DFT results

Within GGA-PBE, HgNbS2 [P-6m2] is found to have an average volume per atom of 22.9 Å^3/atom.
VRe2Al [Fm-3m] was studied in r²SCAN, where its average volume per atom equals 13.9 Å^3/atom.
Within PBE+D2, ordered Si0.5Ge0.5 [P-3m1] (+3% (0001) biaxial strain) is found to have an average volume per atom of 22.1 Å^3/atom.
Within AM05, ordered Hf0.5Zr0.5O2 [P-4m2] (-1% strain applied along the [001] axis) is found to have an average volume per atom of 10.9 Å^3/atom.
Within r²SCAN, BaZrF6 [R-3m] is found to have an average volume per atom of 15.5 Å^3/atom. When BaZrF6 (Cmme) is measured, the volume is 15.02 Å³/atom (293 K, diffraction).
Within r²SCAN, NiAs-type SnCu [P63/mmc] (under 6 GPa) is found to have an average volume per atom of 17.6 Å^3/atom. When SnCu (P63/mmc) at ambient pressure is measured, the volume is 19.33 Å³/atom (diffraction).
Within r²SCAN, LiTcO4 [Fd-3m] is found to have an average volume per atom of 13.4 Å^3/atom.
ordered AlTa0.5Nb0.5O4 [Cm] was studied in r²SCAN, where its average volume per atom equals 11.9 Å^3/atom.